DFT results

Task: estimate the DFT-r2SCAN result for CaYSe2 in R-3m.
Answer: photon-energy span of the optically clear window above the lowest-lying plasmon mode 1.55 eV, width of the spectral range with hyperbolic behavior 0.06 eV, chroma 28, L* 34, CIE a* 28 and yellowness (b*) -4

Task: estimate the DFT (LDA) result for LiScN2Cl2 in P2_1/c.
Answer: average DOS within approximately ±0.4 eV of the Fermi level 0.351 states/eV per atom

Q: What does DFT-r2SCAN give for La2Ni14Si3 in R32?
A: The ρ_calc is 8.10 g/cc, the energy above the convex hull of competing phases is 50 meV per atom, the crystal binding energy relative to isolated atoms is 4.97 eV per atom and the density of states at the Fermi level is 0.72 per eV per atom.

Task: estimate the DFT-r2SCAN result for W3Nb2 in I4/mmm.
Answer: bulk modulus B 255 GPa

Q: What does DFT-r2SCAN give for Sr2RhH5 in P4/nmm?
A: The atomic volume is 13.8 A^3/atom.

Task: estimate the DFT-PBEsol result for CaCu2Sb2 in P-3m1.
Answer: atomic volume 22.2 A^3/atom

Task: estimate the MACE-MPA-0 (machine-learned potential) result for cubic boron monoarsenide (under uniaxial strain of +2.4% in the [001] direction, other dimensions fixed).
Answer: ΔE vs. the undeformed cell 6.053 meV per atom and uniaxial stress (+ tensile, − compressive) 5.811 GPa

Task: estimate the DFT-PBEsol result for Mo in Im-3m.
Answer: atomic volume 15.4 A^3/atom
When it is measured, the volume is 15.58 Å³/atom (diffraction).

Q: What does PBE+D3(BJ) give for a sheet of Sb4Ga2Se6Te3 in Cm (1 layer)?
A: The cleaving energy is 0.42 J/m².

Q: What does DFT-PBE give for LaIr3Si2 in P6/mmm?
A: The ρ_calc is 12.54 g/cc, the crystal binding energy relative to isolated atoms is 6.82 eV per atom and the density of states at the Fermi level is 0.32 per eV per atom.

Task: estimate the rigid-ion Morse (force field) result for MgZnO2 in P-4m2 (-0.8% isotropic strain within the (100) plane).
Answer: atomic volume 11.8 A^3/atom

Q: What does DFT-r2SCAN give for LiCaCoF6 in P-31c (element: Li)?
A: The E_hull after complete Li extraction is 26 meV per atom.

Q: What does DFT-r2SCAN give for NaLiGa4 in P6/mmm?
A: The formation enthalpy is -0.23 eV per atom.

Q: What does DFT-PBE give for the (111) facet of CeIr3 in Pm-3m?
A: The surface energy σ is 1.75 J/m².

Task: estimate the r2SCAN, from the optical spectrum result for tungsten aluminium boride MAB phase.
Answer: Drude plasma energy ħω_p 3.53 eV

Task: estimate the the Wannier-Mott model (on r2SCAN's masses and permittivity) result for cadmium aluminum selenide (CdAl2Se4) in Fd-3m.
Answer: exciton Bohr radius (Wannier-Mott model) 41.6 Å and exciton binding energy Eb (Wannier–Mott model) 0.025 eV